We ran DFT-r2SCAN on tristrontium tungstate (Fm3̄m, #225) and found that its cell volume per atom is 15 Å³ per atom.
We ran DFT-r2SCAN on SrZnO2 (I-42d) and found that its ρ_calc is 5.40 g/cm³, its ΔE vs. competing phases is 97 meV/atom and its cohesive energy (E_coh) is 4.46 eV atom⁻¹.
We ran r2SCAN+rVV10 on CsAuC₂N₂ (R3̄m, #166) and found that its ρ_calc is 4.48 g/cm³, its ΔE vs. competing phases is 163 meV/atom and its cohesive energy (E_coh) is 5.04 eV atom⁻¹.
When TlCl (Pm-3m) is measured, the smallest direct gap is 3.42 eV. We ran DFT-HSE06 on thallium monochloride (Fm3̄m, #225) and found that its calculated min. direct gap is 3.16 eV.
We ran DFT-PBEsol on tantalum diphosphide (C2/m, #12) (remark: without LO-TO splitting) and found that its highest phonon wavenumber at q = 0 (without LO–TO splitting) is 450 cm-1.
Experimentally, GaSbO4 (tetragonal, P42/mnm) has a density of 6.57 g/cm³. When gallium antimonate (P2₁2₁2, #18) is calculated with DFT-r2SCAN, the ρ_calc is 6.67 g/cm³, the ΔE vs. competing phases is 18 meV/atom and the cohesive energy (E_coh) is 4.57 eV atom⁻¹.
Experimentally, BaS (Fm-3m) has a volume of 32.58 Å³/atom (diffraction). When rock-salt barium monosulfide is calculated with AM05, the cell volume per atom is 32 Å³ per atom.
We ran Band-to-band tunnelling model with HSE06 gap and PBE momentum matrix elements on 10 um of 2H-AlGaN₂ at a doping level of 2.3E16/cm3 and found that its log₁₀ tunnelling current density at breakdown is -13.6 A/cm².
When Al₂YLaO₆ (Pmc2₁, #26) is calculated with DFT-r2SCAN, the magnetic moment per atom is 0.0 μB/atom.
When PdNaSe (Pbam, #55) is calculated with DFT-r2SCAN, the ρ_calc is 5.42 g/cm³, the ΔE vs. competing phases is 134 meV/atom, the cohesive energy (E_coh) is 3.23 eV atom⁻¹ and the density of states at the Fermi level is 0.38 per eV per atom.
When BeRhLi₂P₂ (P4̄m2, #115) is calculated with DFT-r2SCAN, the cell volume per atom is 14 Å³ per atom.
When In₂TeBr (R3̄m, #166) is calculated with r2SCAN+rVV10, the cell volume per atom is 32 Å³ per atom.
We ran r2SCAN+U on TcMnBr₆ (P312, #149) and found that its maximum local magnetic moment is 4.52 μ_B, its magnetization is 0.00 T and its magnetic energy difference ΔE = E_other − EFM (lowest-energy other order) is -14 meV per magnetic atom.
When HfCaNa₂O₄ (C2/m, #12) is calculated with a calculation of Ce³⁺'s light (PBEsol ΔSCF and a learned potential's force constants), the width of each of the two Ce³⁺ emission bands at 300 K is 224 meV.
We ran r2SCAN+rVV10 on ThCl₂F₂ (C2/m, #12) and found that its E_form is -3.5 eV atom⁻¹.
When ThBiSe (P4/nmm, #129) is calculated with r2SCAN+rVV10, the ρ_calc is 10.32 g/cm³, the ΔE vs. competing phases is 63 meV/atom, the cohesive energy (E_coh) is 5.17 eV atom⁻¹ and the density of states at the Fermi level is 0.44 per eV per atom.
We ran PBEsol with the coupling to phonons on La2CuSb2 (P-4m2) and found that its Sommerfeld constant γ is 5.49 mJ/(mol K²).
We ran DFT-HSE06 on phosphorus(V) bromide (P6₃/mmc, #194) and found that its calculated min. direct gap is 1.13 eV.
When Sb₂STe₂ (Cm, #8) (pressurized to 4.5 GPa) is calculated with r2SCAN+D3(BJ) (remark: doubtful: the gap is so narrow that the bands may be crossed or inverted), the calculated VBM–CBM gap is 0.1 eV.
When Al₂TlTeBr₅ (Pm, #6) is calculated with HSEsol, the magnetic moment per atom is 0.0 μB/atom.
Experiment gives Rh3GdC (Pm-3m) a saturation moment per atom of 1.368 μB (cubic perovskite, ceramic, 2 K, isothermal magnetisation). We ran DFT-r2SCAN on Rh₃GdC (Pm3̄m, #221) and found that its maximum local magnetic moment is 7.02 μ_B, its magnetization is 0.00 T, its magnitude of the spin polarization at the Fermi level is 0.0 % and its magnetic energy difference ΔE = E_other − EFM (lowest-energy other order) is -3 meV per magnetic atom.
When Nb₅K₃O₁₀ (C2, #5) is calculated with DFT-r2SCAN, the calculated VBM–CBM gap is 0.0 eV.
We ran DFT-r2SCAN on La4Cu2S3 (P-3m1) and found that its lowest plasma frequency ωp along any direction is 2.87 eV, its maximum plasma frequency over all directions is 3.56 eV, its root-mean-square band velocity at EF is 4.24 10⁵ m/s, its resistivity scaling figure of merit ρ0 × λ is 19.5 10⁻¹⁶ Ω m², its resistivity–mean free path product along the most favorable axis is 17.4 10⁻¹⁶ Ω m² and its ρ0λ along the worst transport axis is 26.0 10⁻¹⁶ Ω m².
When Y₂Lu₂Ge₃ (I2₁3, #199) is calculated with DFT-r2SCAN, the ρ_calc is 7.47 g/cm³ and the cohesive energy (E_coh) is 5.03 eV atom⁻¹.